Simulation summary

At the hybrid DFT (HSE06) level, AlGa2N3 (Cmc2_1, no. 36) shows a calculated band gap of 4.00 eV. As measured, AlGa2N3 (alloy, P63mc) has a band gap of 4.09 eV (film, photoluminescence peak). At the hybrid DFT (HSE06) level, MgNiRuSn (F-43m, no. 216) shows a calculated band gap of 0.00 eV. At the hybrid DFT (HSE06) level, Ac2PmRb3Se6 (C2/m, no. 12) (remark: 4f levels left out) shows a calculated band gap of 3.08 eV. At the GW (G0W0 from r²SCAN) level, As4Be2SiSn (I-4, no. 82) shows a calculated band gap of 1.54 eV. According to LC-ωPBE, orthorhombic I (Cmce) (on the r2SCAN+rVV10 structure) has a calculated band gap of 6.29 eV. In the lab, it shows a band gap of 1.25 eV. According to DFT (r2SCAN), AuBa3Pt2 (Cmmm, no. 65) has a calculated band gap of 0.00 eV. At the hybrid DFT (HSE06) level, pyrite-type RuSe2 shows a calculated band gap of 1.26 eV. When it is measured, the optical gap is 1.0 eV (298 K). At the WC level, NaTl2AlF6 (Fm-3m) shows a calculated band gap of 4.25 eV. According to DFT (LDA), InRu2W (P4/mmm, no. 123) has a calculated band gap of 0.00 eV. According to DFT (r2SCAN), CaSn2Te3 (P-3m1, no. 164) (under biaxial strain of +2% in the (0001) plane) has a calculated band gap of 0.79 eV. At the DFT (r2SCAN) level, AlCuHfNi (F-43m, no. 216) shows a calculated band gap of 0.00 eV. At the hybrid DFT (HSE06) level, the HfRuSi(010) surface (Pnma, no. 62) (film 4.0 angstroms in thickness) shows a calculated band gap of 0.00 eV. According to hybrid DFT (HSE06), Rb3VTe3Se (R3m) has a calculated band gap of 1.50 eV. According to hybrid DFT (HSE06), Cl6CsMgV (C2, no. 5) has a calculated band gap of 3.01 eV. At the hybrid DFT (HSE06) level, AlFe6Ge (P-6m2, no. 187) (ferromagnetic (0001) planes stacked antiferromagnetically) shows a calculated band gap of 0.00 eV. At the hybrid DFT (HSE06) level, F6NiPd (Fm-3m, no. 225) shows a calculated band gap of 2.90 eV.